Computed values

Ni2Ga3 (P-3m1); r2SCAN; mean atomic volume 13.6 Å^3/atom [lab value: volume = 13.89 Å³/atom (diffraction)]
CsCuCdSe2 (I-4m2); r2SCAN; mass per unit volume 5.66 g/cm3; formation energy with respect to competing phases 46 meV atom⁻¹; cohesive energy (E_coh) 2.95 eV/atom